Calculated properties

When C13H16N2O3 (space group P-1) is calculated with r2SCAN+rVV10, the mean Bader charge (C) is 0.22 e, the mean Bader charge (H) is 0.21 e, the mean Bader charge (O) is -1.25 e and the mean Bader charge (N) is -1.30 e.

In experiments on unstrained InVO4 (Cmcm), the highest zone-centre phonon is 918 cm⁻¹ (Raman). We ran PBEsol on wolframite-type indium vanadate (under biaxial strain of -1.5% in the (001) plane) (remark: without LO-TO splitting) and found that its highest zone-center phonon frequency is 824 cm-1.

When NiBr3 (space group R-3c) is calculated with HSE06, the theoretical band gap is 0.00 eV.

When Ni4Ir2GaSi (space group P-4m2) is calculated with r2SCAN, the unscreened plasma energy of free electrons is 4.45 eV, the least unscreened plasma energy over polarisations is 3.93 eV, the lowest plasmon is 18.48 eV, the plasmonic quality −ε1/ε2 at 633 nm is 0.15, the sunlight absorbed by an opaque piece is 37 % and the daylight through a 10 nm film is 18 %.